DFT results

We ran HSE06+D3 on a sheet of Sb2SSe2 (two layers, parallel, Se over Se) and found that its computed lowest direct bandgap is 0.936 eV and its interlayer binding energy of the bilayer is 0.159 J m-2.
We ran r2SCAN-L on 21H-SiC (P3m1) (-3% biaxial strain in the (0001) plane) and found that its computed lowest direct bandgap is 2.980 eV. When unstrained SiC (cubic, F-43m) is measured, the smallest direct gap is 6.0 eV (300 K).
We ran PBEsol on CaLiP (P-62m, #189) and found that its computed lowest direct bandgap is 1.276 eV.
We ran DSH on C10H6Te2 (P-1, #2) and found that its computed lowest direct bandgap is 3.781 eV.
When NbCsRb2O4 (I-42m, #121) is calculated with HSE06, the computed lowest direct bandgap is 4.861 eV.
When CuAu-ordered copper indium sulfide (P-4m2, #115) (+1% uniaxial strain along [110]) is calculated with MS2 (remark: doubtful: the gap is so narrow that the bands may be crossed or inverted), the computed lowest direct bandgap is 0.143 eV. Experimentally, unstrained CuInS2 (chalcopyrite, I-42d) has a band gap of 1.55 eV (single crystal, optical absorption).
We ran HSE06 on Nb2ScK3O8 (P-3m1, #164) and found that its computed lowest direct bandgap is 5.708 eV.
When AcOH(10-10) surface (R-3m, #166) (4.8 Å film) is calculated with HISS, the computed lowest direct bandgap is 2.725 eV.
When Ti3Si4C7 (R3m, #160) (+1% biaxial strain in the (10-10) plane) is calculated with BEEF-vdW, the computed lowest direct bandgap is 1.243 eV.
We ran WC on NiKO6I (P312, #149) (+1.2% uniaxial strain along [0001]) and found that its computed lowest direct bandgap is 1.347 eV.
When Zn3SSe2 (I-4m2, #119) is calculated with r²SCAN, the computed lowest direct bandgap is 2.072 eV.
When SnInO3 (P-31m, #162) is calculated with HSE06, the computed lowest direct bandgap is 2.440 eV and the median of the optical transition energies is 7.732 eV.
We ran r2SCAN+D3(BJ) on a sheet of BiSb3SeTe5 (Cm) (2 layers) and found that its computed lowest direct bandgap is 0.599 eV.
We ran HSE06 on Ti4SrBa5O14 (Amm2, #38) (-0.5% uniaxial strain along [001]) and found that its computed lowest direct bandgap is 3.377 eV.
When GaInCu2Te4 (I-42m, #121) (+1.5% biaxial strain in the (001) plane) is calculated with HSE06, the computed lowest direct bandgap is 0.693 eV, the strain energy is 2.658 meV per atom and the mean in-plane stress σ∥ (positive = tensile) is 0.959 GPa. Experiment gives GaInCu2Te4 (alloy, I-42d) a band gap of 1.27 eV (film, optical absorption).
We ran PBEsol on GaNaGeO4 (I-4, #82) and found that its computed lowest direct bandgap is 3.469 eV.
When MgZn3O4 (Pmc21) (+1.5% shear strain between [010] and [001]) is calculated with r2SCAN+D4, the computed lowest direct bandgap is 1.792 eV. Measurements on MgZn3O4 (alloy, P63mc) find a band gap of 3.83 eV (film, optical absorption).
We ran HSE06 on Li2GeSe2Te (Imm2, #44) (+3% biaxial strain in the (001) plane) and found that its computed lowest direct bandgap is 1.752 eV.
When KPH (P1, #1) (-1.5% uniaxial strain along [100]) is calculated with evGW0@r2SCAN, the computed lowest direct bandgap is 3.973 eV.
When strontium thioaluminate (SrAl2S4) (I422, #97) is calculated with mTASK, the computed lowest direct bandgap is 6.179 eV.
When Sb4TeSe3Cl4 (P3m1, #156) (on the lattice of Sb4TeSe3Br4) is calculated with r2SCAN+D3(BJ), the computed lowest direct bandgap is 1.408 eV.
When LiCsSe (P4/nmm, #129) is calculated with GW (G₀W₀@PBE), the computed lowest direct bandgap is 3.870 eV.
We ran LDA on Pb5SSe3Te (I4mm) and found that its computed lowest direct bandgap is 0.187 eV.
When Al2AsBi (R3m) is calculated with HSE06, the computed lowest direct bandgap is 0.378 eV.
We ran AM05 on CuLaO2 (P63/mmc, #194) (+1% biaxial strain in the (0001) plane, other dimensions held) and found that its computed lowest direct bandgap is 2.542 eV.
We ran GW (G₀W₀@r2SCAN) on HgZnCd2Be2S6 (Cm, #8) (+2.25% shear strain between [100] and [010]) and found that its computed lowest direct bandgap is 2.507 eV.
We ran r2SCANh on Ga2InPAs2 (I-4m2, #119) and found that its computed lowest direct bandgap is 1.383 eV.
When ZnNa2SiSe4 (I-4, #82) is calculated with rSCAN, the computed lowest direct bandgap is 2.815 eV.
We ran HSE06 on K2SiAsP (Ima2, #46) (-0.8% uniaxial strain along [001]) and found that its computed lowest direct bandgap is 2.359 eV, its strain energy is 0.186 meV per atom and its uniaxial stress (tension positive) is -0.240 GPa.
When Zr3S4Se2 (P3m1, #156) is calculated with GW (G₀W₀@HSE06), the computed lowest direct bandgap is 2.269 eV.
We ran HSE06 on Ba2LaNbO6 (C2/m) (+1% uniaxial strain along [100]) and found that its computed lowest direct bandgap is 4.695 eV, its strain energy is 0.787 meV per atom and its uniaxial stress (tension positive) is 1.563 GPa.
We ran evGW0@r2SCAN on K2La2SSe3 (P3m1) and found that its computed lowest direct bandgap is 4.148 eV.